| formula | symmetry | case | functional | remark | result | experiment |
|---|---|---|---|---|---|---|
| Pm-3m CsBr(110) on Pnma SnSe(100) | - | - | r2SCAN+rVV10 with HSE06 band edges | - | hole barrier from CsBr into SnSe -2.02 eV; electron barrier from SnSe into CsBr 2.56 eV | - |
| Ca2MnCrO6 | P-1 | - | r2SCAN+U | - | distance to the convex hull 35 meV/atom; mass per unit volume 4.52 g/cm³ | - |
| Ga2Nb3TiC2 | P3m1, No. 156 | - | r2SCAN | - | resistivity × MFP, worst axis 37.0 ×10⁻¹⁶ Ω m² | - |
| Zr5Ge4 | P4_12_12, No. 92 | (210) surface plane | r2SCAN | - | WF 3.80 eV | - |
| PbRbIBr2 | P4/mbm, No. 127 | - | r2SCAN+rVV10 | - | principal EFG component V_zz at the Rb site 2.24 ×10²¹ V/m²; EFG asymmetry (Rb) 0.80; magnitude of C_Q(Rb) 7.23 MHz; highest-frequency Rb NQR line 3.99 MHz; principal EFG component V_zz at the Pb site -0.69 ×10²¹ V/m²; EFG asymmetry (Pb) 0.00 | - |
| SrGeIrO6 | P-31c | at 300 K | r2SCAN | - | median mean free path of heat carriers 33 nm; median group velocity of heat-carrying phonons 2.7 km s⁻¹; thermal-conductivity-weighted median phonon lifetime 13 ps | - |
| Sc6Mg5Tl | Cmmm | - | r2SCAN | - | Fermi-level DOS including spin-orbit effects 0.79 per eV per atom | - |
| W5Si3 (110) [I4/mcm]/Ti (10-10) [P6_3/mmc] junction | - | - | r2SCAN+rVV10 | - | work per unit area to separate the interface into two free surfaces 5.08 J m-2; shortest interfacial contact distance 2.51 angstrom; junction contact potential 0.84 eV | - |
| MnWO7Se | P-3, No. 147 | - | r2SCAN+U+rVV10 | - | theoretical direct gap E_g^dir 0.48 eV | - |
| Cu9SbAs2S12 | I-42m, No. 121 | - | r2SCAN | - | magnetization M 0.00 μB per atom | - |
| copper ditelluride | Pnnm, No. 58 | - | AM05 | - | V/N 23.9 Å³ per atom | - |
| FeZr4N2 | Cmcm, No. 63 | - | r2SCAN, harmonic | - | highest r2SCAN phonon frequency 490 cm⁻¹; r2SCAN frequency of the softest cell-doubling mode (imaginary shown as negative) 50 cm⁻¹; ratio of upper to lower edge energy of the lowest-energy phonon gap with the r2SCAN meta-GGA (taken as 1 if gapless) 1.56; volumetric heat capacity at 298 K in the harmonic approximation (r2SCAN) 2.36 MJ/(m³·K) | - |
| TaAg2SbO6 | Fm-3m, No. 225 | - | r2SCAN + SOC | - | valence-band spin splitting Δ_v 0.00 meV; linear-in-k valence-band spin-splitting parameter 0.00 eV Å; conduction-band spin splitting 0.00 meV; spin-splitting coefficient α for conduction electrons 0.00 eV Å | - |
| Bi3InTe6 | R3m | holes | r2SCAN + SOC | The undoped crystal's own electrons and holes change the coefficient by 10 μV/K or more up to 10¹⁹ per cm³ at 300 K, up to 10²⁰ at 600 K and up to 10²⁰ at 900 K, and the second set's often at heavier doping and lower temperature too. Those values, of which some even have their sign reversed, hang on the gap, and on giving electrons and holes the same relaxation time. r2SCAN usually makes a gap too narrow. HSE06 gives these bands a gap of 0.03 eV | Seebeck coefficient at room temperature and a carrier concentration of 1e+18 cm⁻³ -22 uV/K; Seebeck coefficient at room temperature and a carrier concentration of 1e+19 cm⁻³ 101 uV/K; Seebeck coefficient at room temperature and a carrier concentration of 1e+20 cm⁻³ 80 uV/K | - |
| InTaO4 | Pnc2 | - | r2SCAN | without LO-TO splitting | highest Γ-point phonon frequency 849 cm⁻¹ | InTaO4 (P2/c): highest zone-centre phonon = 829 cm⁻¹ (powder, Raman scattering) |
| Zr2HfP | P4_2/n, No. 86 | - | r2SCAN | - | magnetization M 0.00 μB per atom | - |
| Ba4AuIn2 | I4/mmm | - | r2SCAN | - | V/N 40.3 Å³ per atom | - |
| Zn2Pt9W | P4/mmm, No. 123 | - | r2SCAN | - | principal EFG component V_zz at the W site 3.76 ×10²¹ V/m²; EFG asymmetry (W) 0.00; principal EFG component V_zz at the Zn site 0.58 ×10²¹ V/m²; EFG asymmetry (Zn) 0.00; magnitude of C_Q(Zn) 1.72 MHz; highest-frequency Zn NQR line 0.515 MHz | - |
| rubidium cadmium chloride | Pnma, No. 62 | - | r2SCAN+rVV10 | - | formation energy -1.83 eV atom⁻¹ | formation enthalpy = -856.3 kJ/mol, or -1.775 eV per atom (by solution calorimetry) |
| InGe2 | C2/m, No. 12 | - | HISS | - | V/N 21.0 Å³ per atom | - |
| MoLa6O12 | R-3, No. 148 | - | r2SCAN | - | mean La on-site force constant 199 N/m; mean Mo on-site force constant 427 N/m; mean O on-site force constant 142 N/m | - |
| SrBa3Te4 | Cmmm, No. 65 | - | r2SCAN+rVV10 and r2SCAN | - | frequency ω of the strongest infrared-active mode 101 cm⁻¹; absolute infrared intensity of the most intense band 289 km/mol; sum of infrared (IR) band intensities 1164 km/mol; frequency of the highest polar LO mode 148 cm⁻¹ | - |
| magnesium orthosilicate | Fd-3m, No. 227 | biaxial ε_∥ = -2.4%, (001) plane | PBEsol | - | lowest zone-centre optic mode frequency (negative when imaginary) 194.9 cm⁻¹; relative permittivity ε_r (electronic contribution, averaged over directions) 3.095; n_∞ (orientational average) 1.759; birefringence (n_e − n_o) 0.018 | unstrained Mg2SiO4 (forsterite, Pnma): size of the birefringence = 0.035 (at 589 nm, gamma minus alpha); unstrained Mg2SiO4 (olivine): refractive index = 1.651 (at 589 nm, mean index) |
| SnMg2GeN4 | Pmn2_1, No. 31 | Sb incorporated on the Sn sublattice, in equilibrium with the competing phases the host would decompose into | r2SCAN with HSE06 band edges | further charges may be stable | midgap formation energy 0.29 eV | - |
| Sr9Ca17SnO27 | R3m | - | G0W0 with spin-orbit coupling | - | theoretical energy band gap 4.01 eV | - |
| MnTlAs | P4/nmm | - | r2SCAN | - | formation energy -0.31 eV atom⁻¹ | - |
| Pb2AgClBr4 | C2/m, No. 12 | (100) surface plane, thickness t = 17.8 Å | HSE06 | - | theoretical E_g (direct) 3.141 eV | - |
| CoCu2Ba2O2S2 | I4/mmm, No. 139 | - | HSE06 | - | phonon mean free path at 50% cumulative lattice thermal conductivity at room temperature (BTE, HSE06) 7.9 nm; Γ_4ph/Γ_total of heat-carrying modes (300 K, BTE, HSE06) 15.2 % | - |
| spinel MgY2S4 | Fd-3m, No. 227 | - | HSE06 | - | theoretical energy band gap 2.76 eV | MgY2S4 (monoclinic): band gap = 2.38 eV |
| gamma-brass Zn11Co2 | - | - | r2SCAN | - | second-order elastic constant C11 219 GPa; second-order elastic constant C12 61.9 GPa; second-order elastic constant C44 43.4 GPa | - |
| UY2Rb3Te6 | C2/m, No. 12 | - | r2SCAN+rVV10 | - | minimum yttrium–tellurium bond distance d_min 3.11 angstrom; minimum uranium–tellurium bond distance d_min 3.18 angstrom; minimum rubidium–tellurium bond distance d_min 3.58 angstrom | - |
| tetragonal sodium thioantimonate | P-42_1c, No. 114 | - | r2SCAN, corrected for spin-orbit coupling | - | theoretical energy band gap 2.42 eV | - |